Simulation summary

Q: What does HSE06 give for Hf2RuAl3 in P6_3/mmc?
A: The computed band gap is 0.00 eV.

Task: estimate the HSE06 result for SrPbMo2O8 in I-4m2.
Answer: computed band gap 4.85 eV

Task: estimate the r2SCAN result for Zr2Nb2C3 in R-3m.
Answer: computed band gap 0.00 eV

Q: What does DD-RSH-CAM give for wurtzite ZnTe?
A: The computed band gap is 2.46 eV.
Measurements on ZnTe (P63mc) find a band gap of 2.3 eV (nanostructure, micro-photoluminescence of single nanowires at room temperature).